Calculations on CrTi3V2(PO4)6 [R3] with HSE06 yield a calculated band-gap energy of 1.63 eV.
In the lab, RuO2 (P42/mnm) shows a band gap of 0 eV (a metal, no gap). Calculations on pyrite-type RuO2 with vdW-DF yield a calculated band-gap energy of 0.00 eV.
Calculations on Ti4MoSe4 [I4/m] with HSE06 yield a calculated band-gap energy of 0.00 eV.
Calculations on monoclinic BiLaO3 [P21/c] with HSE06 yield a calculated band-gap energy of 2.93 eV.
Calculations on orthorhombic RuLa2Si [Amm2] with HSE06 yield a calculated band-gap energy of 0.00 eV.
With HSE06, we obtain for Na3Li2NpO6 [C2/m] a calculated band-gap energy of 3.16 eV.
Calculations on trigonal Ba9Sb3N2 [P-3m1] with r²SCAN+rVV10 yield a calculated band-gap energy of 0.00 eV.
Calculations on a random alloy of Al1.875Y0.125O3 [R-3c] with HSE06 yield a calculated band-gap energy of 7.48 eV.
Calculations on VMnAl2 [Imm2] with HISS yield a calculated band-gap energy of 0.00 eV.
With r2SCAN, we obtain for Fe5Co2Ni [R3m] a calculated band-gap energy of 0.00 eV.
Calculations on orthorhombic AlMn5 [Cmmm] with PBEsol+DMFT yield a calculated band-gap energy of 0.00 eV.
Calculations on Ac(SO4)F [C2/m] with HSE06 yield a calculated band-gap energy of 7.54 eV.
With PBEsol, we obtain for SrCaS2O8 [R-3] a calculated band-gap energy of 6.08 eV.
With M11, we obtain for cubic Li2Se [Pn-3m] a calculated band-gap energy of 7.90 eV.
With HSE06, we obtain for Ba2InRhO6 [Fm-3m] a calculated band-gap energy of 1.30 eV.
With r2SCAN, we obtain for tetragonal Al2BeSiN4 [I-4] a calculated band-gap energy of 4.04 eV.
Calculations on Ta2Mo5Co [Pmmm] (on the lattice of W2Mo5Co) with HSE06 yield a calculated band-gap energy of 0.00 eV.
Experiment gives Ni (phase not stated) a band gap of 0 eV (a metal, no gap). Calculations on hexagonal close-packed Ni with LDA (VWN) yield a calculated band-gap energy of 0.00 eV.
Calculations on cubic Mn3As [Pm-3n] with LDA yield a calculated band-gap energy of 0.00 eV.
In experiments on SnSr2S3F2 (orthorhombic), the band gap is 3.06 eV. With mBJ, we obtain for orthorhombic SnSr2S3F2 [Pnma] (structure relaxed at the r²SCAN level) a calculated band-gap energy of 3.13 eV.
Calculations on orthorhombic CdMgSe2 [Pna21] with r2SCAN yield a calculated band-gap energy of 2.20 eV.
Experimentally, WSe2 (phase not stated) has a band gap of 1.2 eV (layer-type structure). Calculations on rhombohedral WSe2 [R-3m] with HSE06 yield a calculated band-gap energy of 0.00 eV.
With HSE06, we obtain for Mo4Al3 [P6/mmm] a calculated band-gap energy of 0.00 eV.
With HSE06+D3, we obtain for Ba3Cr2O8 [R-3m] a calculated band-gap energy of 2.17 eV.